compound, symmetry, case, theory, remark, bulk modulus [GPa], measured
tetragonal Sc2PtGa, P4/mmm, lattice parameters set to Sc2CoGa values, DFT (r2SCAN), "doubtful: differences from other cells or methods may come from unequal k-meshes, smearings or other settings", 135, -
monoclinic MoP4O12, C2/c, -, r2SCAN+U, -, 42, -
tetragonal Mo2Ru5AlB2, P4/mbm, -, DFT (r2SCAN), -, 293, -
rhombohedral NaMgPdAgBiSb, R3m, -, r2SCAN+rVV10, -, 60, -
rhombohedral Dy2Fe3Ni, R-3m, -, DFT (r2SCAN), -, 100, -
tetragonal Fe4CoPt3, I4/mmm, -, DFT (r2SCAN), -, 204, -
orthorhombic MgFeTi4O10, Amm2, -, DFT (r2SCAN), -, 183, -
triclinic lithium aluminum molybdate, P-1, -, DFT (r2SCAN), -, 71, -
ReB2-type RuB2, P63/mmc, -, DFT (r2SCAN), -, 312, RuB2 (Pmmn): bulk modulus 281 GPa (X-ray diffraction under pressure)
trigonal InSnSb, P3m1, -, HSEsol, -, 44, -
monoclinic Sr2V3O8, C2/m, -, r2SCAN+U, -, 118, -
Sc4TaN5, Immm, -, DFT (r2SCAN), -, 242, -
tetragonal In2CoNi9, P4/mmm, -, MACE-MPA-0 (machine-learned potential), -, 168, -
rhombohedral LiCu6Au12, R-3, -, DFT (r2SCAN), -, 145, -
rhombohedral CoNi3Si8, R-3m, -, DFT (r2SCAN), -, 173, -
trigonal B4N2PAs, P3m1, -, hybrid DFT (HSE06), -, 218, -
Ruddlesden–Popper Na2Eu2Ti3O10, -, -, DFT (r2SCAN), -, 130, -
hexagonal TbRhSn, P-62m, -, DFT (r2SCAN), -, 117, -
arsenopyrite-type OsAsS, -, -, r2SCAN+rVV10, -, 190, -
Pb2WO5, C2/m, -, DFT (r2SCAN), -, 35, -
monoclinic Ce(OH)2Cl, P2_1/m, -, r2SCAN+U, -, 55, -
orthorhombic Ba3Sr2La10Al6Mo4O35, Immm, -, DFT (r2SCAN), -, 166, -
tetragonal V2Ir3Sn, P4/mmm, -, hybrid DFT (HSE06), doubtful: the cell is unstable against strain in DFT, 263, -
rhombohedral Pd5Sn, R32, -, DFT-PBEsol, -, 188, -